formula & symmetry & system & method & result & observed \\
\hline
TiAgAl$_2$ & P$\bar{6}$m2 & - & DFT (PBEsol) & entropy at 298.15 K 118.28 J/(mol K) & - \\
Ga$_2$NAs & R3m & - & DFT (PBEsol) & entropy at 298.15 K 108.88 J/(mol K) & - \\
B2AsBi & P-4m2 & - & PET-OMAD-S (machine-learned potential) & entropy at 298.15 K 89.80 J/(mol K) & - \\
wurtzite gallium monoarsenide (GaAs) & - & - & r2SCAN meta-GGA & entropy at 298.15 K 64.50 J/(mol K) & Ga0.5As0.5 (alloy, F-43m): standard entropy = 32.09 J/(mol K) (298 K, handbook value) \\
SrAuP & P$\bar{6}$m2 & - & r2SCAN meta-GGA & entropy at 298.15 K 118.41 J/(mol K) & - \\
Ca$_2$PBr & R$\bar{3}$m & - & PET-OMAD-S (machine-learned potential) & entropy at 298.15 K 139.88 J/(mol K) & - \\
SrCa$_2$S$_3$ & P$\bar{3}$m1 & - & PET-OMAD-S (machine-learned potential) & entropy at 298.15 K 182.88 J/(mol K) & - \\
Os$_2$B$_3$ & P6$_3$/mmc & - & r2SCAN meta-GGA & entropy at 298.15 K 77.40 J/(mol K) & - \\
2H delafossite AuAlO$_2$ & - & - & r2SCAN meta-GGA & entropy at 298.15 K 74.44 J/(mol K) & - \\
TiZrB4 & P6/mmm & - & r2SCAN meta-GGA & entropy at 298.15 K 63.66 J/(mol K) & - \\
PdBaAs & P$\bar{6}$m2 & - & PET-OMAD-S (machine-learned potential) & entropy at 298.15 K 134.94 J/(mol K) & - \\
MnFe & P$\bar{6}$m2 & - & PET-OMAD-S (machine-learned potential) & entropy at 298.15 K 47.52 J/(mol K) & - \\
indium orthophosphate (InPO4) & I4$_1$/amd & - & DFT (PBEsol) & entropy at 298.15 K 101.88 J/(mol K); n$_{avg}$ (long-wavelength limit, mean over directions) 1.864; n$_e$ − n$_o$ 0.072 & InPO4 (orthorhombic, Cmcm): refractive index = 1.623 (greatest principal value) \\
ScAgSe$_2$ & P$\bar{3}$m1 & - & DFT (PBEsol) & entropy at 298.15 K 159.68 J/(mol K) & - \\
yttrium orthoscandate (YScO3) & R3c & - & PET-OMAD-S (machine-learned potential) & entropy at 298.15 K 94.95 J/(mol K) & - \\
hcp Pd & P63/mmc & - & DFT-LDA & entropy at 298.15 K 36.63 J/(mol K) & Pd (Fm-3m): standard entropy = 37.57 J/(mol K) (298.15 K) \\
scandium oxysulphide (Sc2O2S) & P$\bar{3}$m1 & - & PET-OMAD-S (machine-learned potential) & entropy at 298.15 K 92.75 J/(mol K) & Sc2O2S (hexagonal, P63/mmc): standard entropy = 90.8 J/(mol K) (298 K) \\
scandium monotelluride (ScTe) & P$\bar{6}$m2 & - & DFT (PBEsol) & entropy at 298.15 K 73.80 J/(mol K) & - \\
Ag$_3$Ga & P$\bar{6}$m2 & - & r2SCAN meta-GGA & entropy at 298.15 K 175.56 J/(mol K) & - \\
strontium pernitride (SrN2) & I4/mmm & - & PET-OMAD-S (machine-learned potential) & entropy at 298.15 K 73.59 J/(mol K) & - \\
TiSi$_2$C$_3$ & P3m1 & - & r2SCAN meta-GGA & entropy at 298.15 K 64.38 J/(mol K) & - \\
NaSrP & P$\bar{6}$2m & - & DFT (PBEsol) & entropy at 298.15 K 102.69 J/(mol K) & - \\
HfZrCN & P4/mmm & - & r2SCAN meta-GGA & entropy at 298.15 K 77.24 J/(mol K) & - \\
WC-type NbN & P-6m2 & at 7.5 GPa & DFT (PBEsol) & entropy at 298.15 K 26.90 J/(mol K) & NbN (phase not stated) at ambient pressure: standard entropy = 34.52 J/(mol K) (298 K) \\